DFT results

- BiSF (space group P63mc): r2SCAN+D3(BJ)-ATM volume 21.4 Å^3/atom
- dry ice (CO₂): r2SCAN+rVV10 volume 13.4 Å^3/atom [experiment: volume = 14.82 Å³/atom (150 K, diffraction)]
- SrCaCl₂Br₂ (space group P1̄): GGA-PBEsol volume 29.5 Å^3/atom
- CGe₂Si₂ (space group R3m): r²SCAN volume 16.9 Å^3/atom
- CuAgZnSnS₄ (space group I4̄): r2SCAN0 volume 21.3 Å^3/atom
- Ca₃O₂ (space group P3̄m1): r²SCAN volume 18.1 Å^3/atom
- NbIr₃ (space group R3̄m): DFT-LDA volume 14.4 Å^3/atom [experiment: NbIr3 (Pm-3m): volume = 14.75 Å³/atom (diffraction)]
- Sr4AgHgSnSb (space group P4/mmm): r²SCAN volume 31.8 Å^3/atom
- ordered Hf₀.₅Ti₀.₅Cr₂ (space group Pmma), under uniaxial strain of -4.5% in the [100] direction: PET-OMat-S (machine-learned potential) volume 13.9 Å^3/atom
- Na₃As (space group Fm3̄m): r²SCAN volume 22.1 Å^3/atom [experiment: Na3As (P63/mmc): volume = 25.17 Å³/atom (diffraction)]
- CdHgZn₂Te₃Se (space group Cm): r²SCAN volume 30.4 Å^3/atom
- Ta₂Ir₅RuAl₄ (space group I4/mmm): r²SCAN volume 14.2 Å^3/atom
- ordered TiS₁.₂₅Te₀.₇₅ (space group P3m1): BEEF-vdW volume 24.1 Å^3/atom
- Y₂IrPd₃In₂ (space group P3m1): r²SCAN volume 20.0 Å^3/atom
- Y₃Pd₂ (space group P4/mbm): r²SCAN volume 24.1 Å^3/atom
- V12CrSi3 (space group Pmmm): r²SCAN volume 12.8 Å^3/atom
- C₁₁H₁₃N₂O₅PZn (space group P2₁): r2SCAN+rVV10 volume 9.6 Å^3/atom
- Rb4SiTe4 (space group P42/nmc): r2SCAN+rVV10 volume 42.4 Å^3/atom
- La₃Sn₂Ga (space group P3̄m1): PET-MAD-S 1.6 (machine-learned potential) volume 30.2 Å^3/atom
- Sr2TaP2 (space group Cm): r²SCAN volume 25.3 Å^3/atom
- MnRh₂Al₃ (space group P4/mmm): r²SCAN volume 13.4 Å^3/atom
- LaYMgZn (space group P4mm): r²SCAN volume 27.0 Å^3/atom
- K₂MgGeSe₄ (space group I4̄2m), biaxially strained by +2.4% in the (110) plane: GGA-PBEsol volume 27.0 Å^3/atom
- gamma-TiAl (space group P4/mmm), -3% uniaxial strain along [001]: PET-MAD-S 1.6 (machine-learned potential) volume 15.9 Å^3/atom
- Mg₄SiS₆ (space group Cc): r²SCAN volume 21.6 Å^3/atom
- Y₃Mg₃CuSi₂ (space group P6̄2m): r²SCAN volume 21.2 Å^3/atom
- calcite-type FeBO₃: BEEF-vdW volume 9.3 Å^3/atom [experiment: volume = 8.95 Å³/atom (diffraction)]
- YAgSe₂ (space group P3m1): r2SCAN+rVV10 volume 26.0 Å^3/atom
- HfMo₅Ge₂ (space group P4̄m2): DFT-LDA volume 15.0 Å^3/atom
- Te2Se (space group P63mc), at 1.5 GPa: HSE06+D3(BJ) volume 26.9 Å^3/atom
- Y₅Mg₂Ni₂ (space group Cmce): r²SCAN volume 25.6 Å^3/atom
- NaAcPb2Se2S2 (space group Imm2): MACE-MPA-0 (machine-learned potential) volume 28.6 Å^3/atom